Calculated properties

With hybrid DFT (HSE06), we obtain for a random alloy of As2Te0.722Se2.278 (space group C2/m) a calculated electronic band gap of 0.94 eV. Calculations on Co6Be5Si (space group Cmmm) with hybrid DFT (HSE06) yield a calculated electronic band gap of 0.00 eV. With hybrid DFT (HSE06), we obtain for orthorhombic AgCu₂Al₃In (space group Amm2, no. 38) a calculated electronic band gap of 0.00 eV. With HSE06+D3(BJ), we obtain for γ-InSe a calculated electronic band gap of 1.15 eV. In experiments on it, the band gap is 1.26 eV (300 K, Photoluminescence). With hybrid DFT (HSE06), we obtain for orthorhombic Cs₂TlMgCl₅ (space group Immm, no. 71) a calculated electronic band gap of 5.33 eV. Calculations on GdAg3Cl6 (space group C2) with hybrid DFT (HSE06) yield a calculated electronic band gap of 3.80 eV. Calculations on AuIn8Sn2 (space group C2/m) with DFT (r2SCAN) yield a calculated electronic band gap of 0.00 eV. Calculations on tetragonal ordered Mg₁.₅Zn₀.₅Cu (space group P4/mmm, no. 123) with DFT (r2SCAN) yield a calculated electronic band gap of 0.00 eV. With hybrid DFT (HSE06), we obtain for CoCrN2 (space group R3m) a calculated electronic band gap of 0.00 eV. Calculations on orthorhombic Mg₂VSb₃ (space group Cmc2₁, no. 36) (same cell size and shape as Mg₂PSb₃) with DFT (PBEsol) yield a calculated electronic band gap of 0.00 eV. With hybrid DFT (HSE06), we obtain for orthorhombic GeSiCSn (space group I2₁2₁2₁, no. 24) (uniaxial strain ∥ [010]: -1%) a calculated electronic band gap of 0.94 eV. Calculations on triclinic ZnFeP₂O₇ (space group P1̄, no. 2) with hybrid DFT (HSE06) yield a calculated electronic band gap of 4.11 eV. Calculations on tetragonal Ti₅Co₄Ag (space group P4/mmm, no. 123) with DFT (PBEsol) yield a calculated electronic band gap of 0.00 eV. Calculations on triclinic PbAcAg₂F₈ (space group P1̄, no. 2) with DFT (r2SCAN) yield a calculated electronic band gap of 0.00 eV. With DFT (r2SCAN), we obtain for Y4CoAl (space group F-43m) a calculated electronic band gap of 0.00 eV. Calculations on trigonal BaSrLi₂Sb₂ (space group P3̄m1, no. 164) with HSEsol yield a calculated electronic band gap of 1.16 eV. With r²SCANh, we obtain for triclinic Fe₄Mo₂O₉ (space group P1̄, no. 2) a calculated electronic band gap of 0.77 eV. With r²SCAN+rVV10, we obtain for 3R-WSe2 (space group R3m) a calculated electronic band gap of 1.16 eV. Measurements on WSe2 (2H, P63/mmc) find a band gap of 1.3 eV (time-resolved ARPES). Calculations on trigonal K₃Ta₂AsO₉ (space group P3̄m1, no. 164) with r²SCAN+D3(BJ)-ATM yield a calculated electronic band gap of 3.28 eV. With DFT (r2SCAN), we obtain for tetragonal ScAg₄ (space group I4/mmm, no. 139) a calculated electronic band gap of 0.00 eV. Calculations on rhombohedral HgZn₄STe₄(112̄0) (space group R3m, no. 160) (6.4 Å thick film) with HISS+SOC yield a calculated electronic band gap of 2.51 eV. Calculations on hexagonal Nd₃CuGeSe₇ (space group P6₃, no. 173) with r²SCAN+rVV10 (remark: 4f levels left out) yield a calculated electronic band gap of 1.54 eV. With HISS, we obtain for Cu2AlBS4 (space group I-4) (+1.6% biaxial strain in the (001) plane) a calculated electronic band gap of 3.41 eV. Calculations on Hg2Cd6S7Se (space group P3m1) (-1% biaxial strain in the (11-20) plane) with hybrid DFT (HSE06) yield a calculated electronic band gap of 1.30 eV. Calculations on monoclinic SrZrGe₂O₇ (space group C2, no. 5) with hybrid DFT (HSE06) yield a calculated electronic band gap of 5.81 eV. With hybrid DFT (HSE06), we obtain for tetragonal Mn₃PtN (space group P4̄m2, no. 115) a calculated electronic band gap of 0.00 eV. With DFT (PBEsol), we obtain for orthorhombic LuMn₂C₂ (space group Fddd, no. 70) a calculated electronic band gap of 0.00 eV. With hybrid DFT (HSE06), we obtain for orthorhombic AgNbO(SeO₃)₂ (space group Cmcm, no. 63) a calculated electronic band gap of 2.88 eV. In the lab, it shows a band gap of 3.12 eV (powder, 295 K, diffuse reflectance). With r²SCAN+rVV10, we obtain for orthorhombic Nd₂Pd₃Sb₄ (space group Pcca, no. 54) (remark: 4f levels left out) a calculated electronic band gap of 0.00 eV. Calculations on monoclinic Ga₂Te₃ (space group Cc, no. 9) with DFT (r2SCAN) yield a calculated electronic band gap of 0.97 eV. In the lab, Ga2Te3 (sphalerite, F-43m) shows a band gap of 1.35 eV (298 K). With DFT (r2SCAN), we obtain for monoclinic Ac₃PtO₆ (space group P2/m, no. 10) a calculated electronic band gap of 0.35 eV. Calculations on triclinic Mn₂FeWO₆ (space group P1, no. 1) with GW (G0W0@HSE06) yield a calculated electronic band gap of 2.08 eV.